* Fd3̄m PrMg₂(100) on top of Fm3̄m HoTe(100): r²SCAN+rVV10 ideal work of separation 1.09 J m-2, shortest interatomic distance across the interface 3.10 Å, contact potential difference -0.308 eV
* Cu₃Mo₂O₉ (P1̄): r2SCAN site magnetic moment (max.) 0.65 μ_B, μ_0M_s 0.00 T, E(lowest non-FM order) − E(FM) -18 meV per magnetic atom; vs observed: Cu3Mo2O9 (monoclinic P2_1/m, P21/m): ordered moment 0.74 μB (for Cu, 1.6 K, neutron powder diffraction)